Crystal, Space group, System, Theory, Result, experiment
Ga3PSb2, P3m1, -, PET-OMat-S (machine-learned potential), wavenumber of the lowest-lying optical phonon at the Brillouin zone centre (negative if imaginary) 38.29 cm⁻¹, -
Ti3TaSi2, Cmmm, -, SevenNet-l3i5 (machine-learned potential), wavenumber of the lowest-lying optical phonon at the Brillouin zone centre (negative if imaginary) 119.6 cm⁻¹, -
α-quartz SiO2, -, uniaxial strain ε = +1% along [0001], r²SCAN, wavenumber of the lowest-lying optical phonon at the Brillouin zone centre (negative if imaginary) 128.3 cm⁻¹; isotropic average of the lattice thermal conductivity tensor at room temperature 6.424 W/m-K; in-plane (⊥ c) lattice thermal conductivity at room temperature 5.055 W/m-K; lattice contribution to the c-axis thermal conductivity at room temperature 9.163 W/m-K; average lattice thermal conductivity of the isotopically pure crystal at room temperature 6.439 W/m-K, "unstrained SiO2 (P3221): thermal conductivity = 10.4 W/(m K) (along c, 300 K, TPRC recommended value from measurements); unstrained SiO2 (quartz, P3121): thermal conductivity = 7.6 W/(m K) (293 K), thermal conductivity = 0.0621 W/(cm K) (single crystal, in the basal plane, 300 K, recommended values, high purity)"
Zn7S3Te4, Imm2, applied [001]–[100] shear of +4.5%, r²SCAN, wavenumber of the lowest-lying optical phonon at the Brillouin zone centre (negative if imaginary) 37.91 cm⁻¹, -
Rb2TaCl3F, Immm, -, GGA-PBEsol, wavenumber of the lowest-lying optical phonon at the Brillouin zone centre (negative if imaginary) 36.41 cm⁻¹, -
LiScNiSi, F-43m, -, PET-OMat-S (machine-learned potential), wavenumber of the lowest-lying optical phonon at the Brillouin zone centre (negative if imaginary) 214.8 cm⁻¹, -
Y2O2Te, I4/mmm, -, r²SCAN, wavenumber of the lowest-lying optical phonon at the Brillouin zone centre (negative if imaginary) 66.38 cm⁻¹, -
Al4PAs2Sb, I-42m, -, GFN1-xTB (tight binding), wavenumber of the lowest-lying optical phonon at the Brillouin zone centre (negative if imaginary) 43.80 cm⁻¹, -
Rh2NiIn4, I4/mmm, -, HSE, wavenumber of the lowest-lying optical phonon at the Brillouin zone centre (negative if imaginary) 41.82 cm⁻¹, -
NiGe, Pmmn, -, HSE, wavenumber of the lowest-lying optical phonon at the Brillouin zone centre (negative if imaginary) 123.6 cm⁻¹, -
Ti2Al2CN, Imm2, -, GGA-PBEsol, wavenumber of the lowest-lying optical phonon at the Brillouin zone centre (negative if imaginary) 144.7 cm⁻¹, -
AcScTeO6, P312, -, GGA-PBEsol, wavenumber of the lowest-lying optical phonon at the Brillouin zone centre (negative if imaginary) 90.64 cm⁻¹; ε_∞ (isotropic average) 3.955; polarization-averaged long-wavelength refractive index 1.989; n_e − n_o -0.115, -